Computed values

Q: What does r2SCAN give for monoclinic Ba2CuIr3O12 (space group #12)?
A: The cell volume per atom is 13 Å³ per atom.

Task: estimate the RPBE result for cubic Co3S4 (tricobalt tetrasulfide) (space group #227).
Answer: cell volume per atom 15 Å³ per atom
In the lab, it shows a volume of 14.84 Å³/atom (diffraction).